PBEsol+DMFT at 600 K, paramagnetic predicts that CoF$_3$ (C2/c) (double counting: following, kelvin: 600) has a paramagnetic DMFT band gap of 4.3 eV, a max. long-lived local moment m$_z$ (DMFT, PM phase) of 3.8 Bohr magnetons and a maximum root-mean-square z component of the instantaneous local moment in DMFT of 3.83 Bohr magnetons.

PBEsol predicts that AlB2-type MgB2 (P6/mmm) (remark: doubtful) has a basal-plane ρ$_e$-ph at room temperature of 5.979 μΩ cm, a phonon-limited electrical resistivity ρ$_c$ at room temperature of 5.449 μΩ cm and a λ of 0.599. As measured, MgB2 (P6/mmm) has a resistivity of 9.6 μΩ cm (polycrystal, 300 K), a resistivity of 16 μΩ cm (single crystal, 270 K, approximate) and an electron–phonon coupling constant of 0.9 (by McMillan's formula, from measured Tc and average phonon energy, mu* = 0.1 assumed).

r²SCAN gives Tl2HgSnTe4 (I-42m, no. 121) a volumetric mass density of 7.58 g/cm³ and an energy relative to competing phases of -5 meV per atom.

r²SCAN gives Zn$_5$SbTe$_3$Br (P1) a ΔH$_f$ of -0.48 eV per atom.

r²SCAN+U predicts that Na$_2$NiMn$_4$Cl$_{13}$ (P$\bar{1}$) has a volumetric mass density of 2.68 g/cm³ and an energy relative to competing phases of 26 meV per atom.

PBEsol gives Ga$_2$AlP$_2$N (I$\bar{4}$m2) a harmonic mean of the directional hole effective masses of 0.257 m0, an isotropic shear modulus μ (Hill approximation) of 56.31 GPa, a VRH-averaged elastic modulus E of 143.3 GPa, an elastic stiffness coefficient c$_{11}$ of 195.3 GPa and an elastic stiffness coefficient c$_{12}$ of 42.56 GPa.

r²SCAN+D4 predicts that ordered LiI$_{0.5}$Br$_{0.5}$ (P3m1) has a volumetric mass density of 3.45 g/cm³ and an energy relative to competing phases of 50 meV per atom.

PBEsol gives Cu$_3$Al$_2$InO$_6$ (C2/m) an incompressibility of 164 GPa.

HSE06 gives Pb(SCN)2 (Pm) a computed direct band gap of 3.68 eV.

PBE gives TaReB (P$\bar{6}$2m) a magnetic moment per atom of 0.00 μ_B/atom.

PBE predicts that perovskite BaSnO$_3$ (at 10 GPa) has an incompressibility of 185 GPa. Experiment gives BaSnO3 (cubic, Pm-3m) at ambient pressure a bulk modulus of 146 GPa (ceramic).

at 0 K, r²SCAN+rVV10 predicts that NaNbOF$_4$ (C2) has a largest linear electro-optic coefficient at constant strain of 29.07 pm/V, a largest n³r at constant strain of 152.8 pm/V and a constant-strain n³r normalised by the permittivity along the field for the most favourable direction of 14.59 pm/V.

r²SCAN predicts that Cu$_2$BeSiS$_4$ (I$\bar{4}$) has an atomic volume of 16.6 Å³/atom.

PBE gives a (111) slab of Y$_2$PdCu (Fm$\bar{3}$m) a γ$_{surf}$ of 1.12 J m⁻².

r²SCAN gives Ti$_2$As (I4/mmm) a volumetric mass density of 5.94 g/cm³, a crystal binding energy relative to isolated atoms of 5.01 eV per atom and an electronic DOS g(E$_F$) of 0.60 per eV per atom.

LDA predicts that NiAs-type TiAs has a lowest q = 0 optical phonon frequency ν$_{opt}$ (minus sign if imaginary) of 193.8 cm⁻¹.